First-principles data

r²SCAN run on Sc₄Ir₇P₆ [Im3̄m, no. 229] finished: modulus of elasticity in shear = 71.7 GPa, Young's modulus of elasticity = 193 GPa, Poisson coefficient = 0.34, ρ = 11.3 g cm⁻³, B = 206 GPa, universal elastic anisotropy index = 0.41
r²SCAN run on YbB12 [Fm-3m] finished: modulus of elasticity in shear = 205 GPa, Young's modulus of elasticity = 467 GPa
r²SCAN+rVV10 run on SiAs₄Se₈ [P1̄, no. 2] finished: modulus of elasticity in shear = 8 GPa, Young's modulus of elasticity = 21 GPa
r²SCAN run on VMo₂Ir₃ [Pmmm, no. 47] finished: modulus of elasticity in shear = 167 GPa, Young's modulus of elasticity = 427 GPa, Poisson coefficient = 0.28, ρ = 15.7 g cm⁻³, B = 321 GPa, universal elastic anisotropy index = 0.81
r²SCAN run on Sr2ZnGaN [P21/m] finished: modulus of elasticity in shear = 19.5 GPa, Young's modulus of elasticity = 50.9 GPa, Poisson coefficient = 0.30, ρ = 4.51 g cm⁻³, B = 42.2 GPa, universal elastic anisotropy index = 1.6
r²SCAN run on high-pressure clinoenstatite (magnesium metasilicate) [C2/c, no. 15] finished: modulus of elasticity in shear = 84.1 GPa, Young's modulus of elasticity = 205 GPa, Poisson coefficient = 0.22, ρ = 3.30 g cm⁻³, B = 112 GPa, universal elastic anisotropy index = 0.72; vs lab value: bulk modulus = 104 GPa (clinoenstatite HP-C2/c, high-pressure phase); MgSiO3 (Pnma): shear modulus = 177 GPa (Brillouin scattering); MgSiO3 (enstatite, Pbca): density = 3.209 g/cm³ (298 K, specific gravity); MgSiO3 (orthorhombic): Poisson's ratio = 0.216 (single crystal, 298 K, Hill average from single-crystal elastic constants, Brillouin scattering); MgSiO3 (phase not stated): Young's modulus = 90 GPa (ceramic)
r²SCAN+rVV10 run on TlSbO3 [P-31c] finished: modulus of elasticity in shear = 26 GPa, Young's modulus of elasticity = 65 GPa
r²SCAN run on Sc₂Cu₃Zn [P6₃/mmc, no. 194] finished: modulus of elasticity in shear = 48.4 GPa, Young's modulus of elasticity = 127 GPa, Poisson coefficient = 0.31, ρ = 6.33 g cm⁻³, B = 110 GPa, universal elastic anisotropy index = 0.18
r²SCAN run on K₃Ge(OH)S₃·H₂O [P1̄, no. 2] finished: modulus of elasticity in shear = 10.6 GPa, Young's modulus of elasticity = 26.9 GPa, Poisson coefficient = 0.27, ρ = 2.30 g cm⁻³, B = 18.9 GPa, universal elastic anisotropy index = 0.67; vs lab value: K3GeS3(OH)(H2O) (triclinic): density = 2.306 g/cm³ (203 K, calculated from X-ray cell)
r²SCAN run on K2SnO3 [Pnma] finished: modulus of elasticity in shear = 25 GPa, Young's modulus of elasticity = 64 GPa
r²SCAN run on YPd2Au4 [I4/mmm] finished: modulus of elasticity in shear = 35.2 GPa, Young's modulus of elasticity = 97.4 GPa, Poisson coefficient = 0.39, ρ = 14 g cm⁻³, B = 142 GPa, universal elastic anisotropy index = 1.1
r²SCAN+rVV10 run on CaLa₂Sb₂ [P4/mbm, no. 127] finished: modulus of elasticity in shear = 35.5 GPa, Young's modulus of elasticity = 87.4 GPa, Poisson coefficient = 0.23, ρ = 5.79 g cm⁻³, B = 54.0 GPa, universal elastic anisotropy index = 0.06
r²SCAN run on thorium titanate [C2/c, no. 15] finished: modulus of elasticity in shear = 73.3 GPa, Young's modulus of elasticity = 193 GPa, Poisson coefficient = 0.32, ρ = 6.43 g cm⁻³, B = 168 GPa, universal elastic anisotropy index = 0.50; vs lab value: density = 6.462 g/cm³ (α, single crystal, from lattice constants, X-ray)
GGA-PBEsol run on Na2GeO3 [P31] finished: modulus of elasticity in shear = 18 GPa, Young's modulus of elasticity = 49 GPa
r²SCAN run on Th₆RuSb₂ [P6̄2m, no. 189] finished: modulus of elasticity in shear = 41 GPa, Young's modulus of elasticity = 106 GPa
r²SCAN run on HfNi₂P₂ [P3̄m1, no. 164] finished: modulus of elasticity in shear = 77.9 GPa, Young's modulus of elasticity = 203 GPa, Poisson coefficient = 0.31, ρ = 8.43 g cm⁻³, B = 174 GPa, universal elastic anisotropy index = 0.23
r²SCAN+U+rVV10 run on tungsten pentafluoride [C2/c, no. 15] finished: modulus of elasticity in shear = 17.0 GPa, Young's modulus of elasticity = 41.9 GPa, Poisson coefficient = 0.23, ρ = 5.88 g cm⁻³, B = 22.5 GPa, universal elastic anisotropy index = 1.7
r²SCAN+U+rVV10 run on γ-iron oxyhydroxide [Cmc2₁, no. 36] finished: modulus of elasticity in shear = 51 GPa, Young's modulus of elasticity = 132 GPa
r²SCAN run on MgTiSiO₅ [P1, no. 1] finished: modulus of elasticity in shear = 77.4 GPa, Young's modulus of elasticity = 188 GPa, Poisson coefficient = 0.21, ρ = 3.54 g cm⁻³, B = 89.9 GPa, universal elastic anisotropy index = 1.3
r²SCAN run on La₁₀Sn₄O₃ [I4/mmm, no. 139] finished: modulus of elasticity in shear = 32.0 GPa, Young's modulus of elasticity = 83.2 GPa, Poisson coefficient = 0.30, ρ = 6.80 g cm⁻³, B = 68.4 GPa, universal elastic anisotropy index = 0.20
r²SCAN run on Rh₄SnAs₃ [Pm, no. 6] finished: modulus of elasticity in shear = 63.0 GPa, Young's modulus of elasticity = 167 GPa, Poisson coefficient = 0.33, ρ = 9.63 g cm⁻³, B = 162 GPa, universal elastic anisotropy index = 0.43
r²SCAN+U run on CuMnTeO₆ [C2, no. 5] finished: modulus of elasticity in shear = 57 GPa, Young's modulus of elasticity = 150 GPa
r²SCAN run on LiBeP [P4/nmm, no. 129] finished: modulus of elasticity in shear = 46 GPa, Young's modulus of elasticity = 112 GPa
r²SCAN run on Rb₃LaAs₂O₆ [P3̄m1, no. 164] finished: modulus of elasticity in shear = 23.3 GPa, Young's modulus of elasticity = 58.5 GPa, Poisson coefficient = 0.25, ρ = 4.44 g cm⁻³, B = 36.1 GPa, universal elastic anisotropy index = 1.5